Calculated properties

Li2NiAl3 in R-3m by GGA-PBE -> mean atomic volume 15.7 A^3/atom
monoclinic Li2ZnF4 in C2/m by r2SCAN+rVV10 -> frequency of the lowest Γ-point optical mode 60 cm⁻¹, maximum zone-center phonon frequency with LO-TO splitting 673 cm⁻¹, total hyperbolic bandwidth 392 cm⁻¹, lowest polar transverse optical phonon frequency ωTO 149 cm⁻¹
trigonal ordered In0.5Ga0.5AlO3(10-10) in P-3m1, 5.5 Å film by PBE+D3(BJ) (remark: doubtful: it includes the strain energy of another functional's geometry) -> surface energy γ 1.17 J/m2
CrB-type ZrAl in Cmcm, temperature: 1200 by PET-MAD, by classical dynamics at 300 K -> coefficient of linear thermal expansion (CLTE) at room temperature from MD simulations using a universal machine-learning potential 8.8 ppm/°C
Pb2ZnWO6 in I4mm by r2SCAN+rVV10 -> density 9.58 g/cm^3, energy above the convex hull of competing phases 22 meV/atom, crystal binding energy relative to isolated atoms 5.18 eV atom⁻¹
AlTaO4 in P2/c by r2SCAN meta-GGA (remark: without LO-TO splitting) -> maximum zone-center phonon frequency (no LO-TO splitting) 862 cm⁻¹
luzonite Ga3AlAs4 in P-43m by GW (G0W0 from PBEsol) -> theoretical smallest direct gap 1.562 eV; vs observed: Ga0.75Al0.25As (alloy, F-43m): band gap = 1.81 eV (film, 300 K, direct, reflectivity)
triclinic In2AlI7 in P1 by GGA-PBEsol -> density 4.40 g/cm^3
KMnHO in Cc, transition: Néel by r2SCAN linear response, mean field -> mean-field Néel temperature T_N from linear-response theory 667 K
Fe3NiAs4 in Pmc21, double counting: fixed, kelvin: 600 by PBEsol+DMFT at 600 K with a fixed double counting -> spectral weight on magnetic ions normalised to the total at the poorer edge of the DMFT energy gap, assigned 0 if there is no gap or a broad band sets it 0.0 %
tetragonal Y3Mg3RuCl in P4/nmm by r2SCAN+rVV10 -> transport spin polarization (negative if minority spins dominate) 0.0 %, vF (rms) 4.38 10⁵ m/s, smallest unscreened plasma frequency for any polarisation direction 0.35 eV, ρλ product 30.0 10⁻¹⁶ Ω m², resistivity–mean free path product along the most favorable axis 20.2 10⁻¹⁶ Ω m², largest plasma energy ħω_p along any direction 3.53 eV
rhombohedral Sb2SeI in R-3m by rev-vdW-DF2 -> density 5.74 g/cm^3, energy above the convex hull of competing phases 27 meV/atom, density of states at the Fermi energy 0.01 per eV per atom
CsCuMg2Te3 in Ama2 by r2SCAN+rVV10 -> mean atomic volume 33.2 A^3/atom
tetragonal K2PdBr4 in P4/mmm, +3% uniaxial strain along [001] by DFT-LDA -> theoretical energy gap 0.93 eV; vs observed: unstrained K2PdBr4 (P4/mmm): optical gap = 1.82 eV (single crystal, 8 K, optical absorption)
tetragonal Rb2HgO2 in I4/mmm by GGA-PBEsol -> elastic constant C33 79.89 GPa, elastic constant C44 8.76 GPa, Voigt-Reuss-Hill Poisson ratio ν_VRH 0.308, polycrystalline longitudinal sound velocity 2.837 km s⁻¹, isotropic aggregate VS 1.493 km s⁻¹, Debye temperature from elastic constants 172.2 K
tetragonal ScZrCd in I4mm by PBEsol with the coupling to phonons -> Sommerfeld constant γ 7.43 mJ/(mol K²)
beta-Si3N4 by r2SCAN meta-GGA -> optical dielectric constant calculated with r2SCAN 4.00; vs observed: electronic permittivity = 4
cubic YPb3S4 in Pm-3m by PET-OMAD-S (machine-learned potential) -> B0 62 GPa
Mo2O6·H2O in Cmc21 by r2SCAN, of the electrons alone, at long wavelengths -> birefringence magnitude 0.538, refractive index n 2.130
cubic Na3SbSe4 in I-43m, (001) surface, 14.8 Å film by MACE-MPA-0 (machine-learned potential) -> surface energy γ 0.20 J/m2
tetragonal LiBF4 in I-4 by r2SCAN0 -> E_f -3.27 eV atom⁻¹; vs observed: LiBF4 (P3121): formation enthalpy = -1839 kJ/mol, or -3.176 eV/atom (298 K, reaction calorimetry)
rhombohedral YCl in R-3m, two-dimensional structure, 3 layers by DFT-LDA (remark: doubtful: it includes the strain energy of another functional's geometry) -> cleavage energy 0.13 J/m2
rhombohedral BiSb in R3m by MACE-MPA-0 (machine-learned potential) (remark: doubtful: it relaxed to a cell whose proportions differ from the given one's by over 8%) -> lowest Γ-point phonon frequency excluding acoustic modes (imaginary reported as negative) 102.6 cm⁻¹
tetragonal SrNiSi3 in I4mm by r2SCAN meta-GGA -> mean atomic volume 17.0 A^3/atom
trigonal Tl2GeF6 in P-3m1 by HSE06 hybrid DFT -> theoretical minimum direct band gap 5.95 eV
CaAl2Si2-type BaMg2As2 by GGA-PBE -> E_f -0.96 eV atom⁻¹
cubic MoSeI in F-43m by r2SCAN meta-GGA -> density 6.71 g/cm^3, energy above the convex hull of competing phases 20 meV/atom, crystal binding energy relative to isolated atoms 3.72 eV atom⁻¹
monoclinic PbWO4 in Cc by HSE06 hybrid DFT -> mean atomic volume 14.3 A^3/atom; vs observed: PbWO4 (I41/a): volume = 14.91 Å³/atom (1 K, diffraction)
schafarzikite-type MnSb2O4 by r2SCAN meta-GGA -> E_f -1.58 eV atom⁻¹
tetragonal NbAl2Ir in P4/mmm by GGA-PBEsol -> lowest Γ-point phonon frequency excluding acoustic modes (imaginary reported as negative) 97.09 cm⁻¹, phonon resistivity ρph perpendicular to c at room temperature 15.94 micro-ohm cm, 300 K lattice-scattering resistivity along c 40.13 micro-ohm cm, electron-phonon interaction constant lambda 0.491, electron mean free path (EMFP) at room temperature 6.292 nm
Li2TaSbO6 in P-1 by r2SCAN meta-GGA -> optical dielectric constant calculated with r2SCAN 3.53
monoclinic SbI3 in Cc by r2SCAN+rVV10 -> density 4.94 g/cm^3, energy above the convex hull of competing phases 41 meV/atom, crystal binding energy relative to isolated atoms 2.11 eV atom⁻¹; vs observed: SbI3 (R-3): density = 4.85 g/cm³, cohesive energy = 1.73 eV per atom (heats of formation)